DFT results

With self-consistent phonons (a learned potential corrected by PBEsol, on DFT's structure as the potential relaxed it when warm), we obtain for cubic perovskite CsCaBr3 (space group Pm-3m) (temperature: 300) a vibrational free energy at 300 K (SCPH, PBEsol-corrected ML potential) of -88.1 meV per atom, a SCPH phonon entropy at 300 K using a machine-learned potential corrected to PBEsol of 261.5 J/(mol K) and a T_min for dynamical stability (SCPH, PBEsol-corrected MLIP) of 310 K.

In experiments on ZnSe (F-43m), the Grüneisen parameter is 0.75 (high-temperature value, thermal expansion), the heat capacity is 51.96 J/(mol K) (300 K, handbook value) and the standard entropy is 72.12 J/(mol K) (298 K, from fit to measured heat capacities, calorimetry). In experiments on ZnSe (zincblende, F-43m), the linear thermal expansion coefficient is 7.6 10⁻⁶/K. Calculations on ZnSe (space group Cmc21, orthorhombic) with DFT-PBEsol yield an α_V/3 (300 K) of 6.816 ppm/K, a mode-averaged Grüneisen parameter at T = 300 K of 0.758, an isobaric heat capacity C_p at T = 300 K of 47.52 J/(mol K) and a S_298.15 of 72.94 J/(mol K).